* tetragonal Ca2Lu2O5 (P4/mmm): r²SCAN average electron effective mass 0.40 m_0
* monoclinic AgCu2AlGeS5 (Cc): a fit to the RPA's screening (on r2SCAN's bands) screening wavenumber 1.27 Å⁻¹
* monoclinic CsK3Tl2Cl6 (C2/m): HSE06 calculated Eg 5.06 eV
* Ga4SnSe7 (Pc), on the r2SCAN+rVV10 structure: r2SCAN0 calculated Eg 3.52 eV; vs measured: band gap 2.55 eV
* monoclinic AgInTeS (Cc): HSE06+SOC undoped Seebeck coefficient at 600 K in the density-of-states scattering model -920 μV/K, undoped Seebeck coefficient at 900 K in the density-of-states scattering model -613 μV/K
* monoclinic GaAlBN3 (P21): r²SCAN calculated density 4.26 g/cm3, E_coh 5.54 eV/atom
* Ta4InSiC2 (P-6m2): r²SCAN N(EF) 0.34 per eV per atom
* orthorhombic La3BSe6 (Cmc21): r2SCAN+rVV10 average Bader volume of La 22.3 Å³, average Bader volume of B 7.3 Å³, average Bader volume of Se 33.8 Å³
* cubic TiNiCuAl (F-43m): HSE06 lowest ω_opt(Γ) (< 0 if imaginary) 131.5 1/cm
* InOBr/WSe2 vdW heterojunction: HSE06 with r2SCAN's spin-orbit shift calculated band gap of the bottom layer 1.72 eV, calculated band gap of the top layer 3.65 eV
* anatase TiO2, H in an interstitial position paired with Mg at the Ti position: r²SCAN (remark: the host may rearrange around Mg_Ti–H_i(+1)) metastable charge-state transition level (+/0) referenced to the VBM 0.26 eV
* YPb3 on AlGaSb2(001): r²SCAN interfacial energy -0.05 J m⁻²
* tetragonal La2YP3 (I4/mmm): r2SCAN+rVV10 (ρλ)_max (worst transport axis) 441 ×10⁻¹⁶ Ω m²
* orthorhombic CaF2 (0 1 0): r2SCAN+rVV10 surface energy γ 0.89 J m⁻²; vs measured: CaF2 (phase not stated): surface energy 0.45 J/m² (78 K)
* HgTe (F-43m), Co substituting for Hg, 1 in 16: r2SCAN+rVV10 net spin magnetic moment per cell 2.926 Bohr magnetons, highest spin moment of any atom 2.302 Bohr magnetons
* monoclinic Cu2Ti3O8 (C2/m): r2SCAN+U, with HSE06's ε∞ highest zone-centre phonon wavenumber with the longitudinal-optical (LO) correction 763 1/cm, birefringence Δn at zero frequency 2.73
* orthorhombic TaV6W5 (Immm): r²SCAN DOS(EF) (with SOC) 1.00 per eV per atom, atomisation energy per atom including spin-orbit effects 6.16 eV/atom
* Zn3MnFe8O16 (P-4m2): r2SCAN+U magnetic moment per atom 0.00 Bohr magnetons per atom
* tetragonal Rh2AuIn (P4/mmm): r²SCAN avg. Bader charge (Rh) -0.23 e, avg. Bader charge (Au) -0.35 e, avg. Bader charge (In) 0.81 e
* tetragonal Pt6GaGe (I-42m): PBEsol bulk resistivity at room temperature 45.3 μΩ cm
* monoclinic W4Al17 (C2/c): r²SCAN ωp 2.44 eV, Fermi-surface rms average of vF 3.79 ×10⁵ m/s, electrical resistivity times electron MFP 37.2 ×10⁻¹⁶ Ω m², smallest principal plasma frequency 1.50 eV, largest principal plasma frequency 2.96 eV, best-axis ρλ 26.4 ×10⁻¹⁶ Ω m²
* cubic Y6AlSnC2 (Fm-3m): r²SCAN lowest ω_opt(Γ) (< 0 if imaginary) 55.07 1/cm
* cubic SnF3(111) covered by trigonal InSiTe3(0001): r2SCAN+rVV10 with HSE06 band edges VBO (film relative to the substrate) 1.76 eV, CBO (film relative to the substrate) -1.34 eV
* Hf4C2As (Cmcm): r²SCAN Hf 5d electron count per atom (filled states) 3.0, C 2p electron count per atom (filled states) 3.4, carbon 2p band centre (filled states only, Fermi level at zero) -3.59 eV, As 4s electron count per atom (filled states) 1.4, arsenic 4s band centre (filled states only, Fermi level at zero) -12.37 eV, As 4p electron count per atom (filled states) 3.7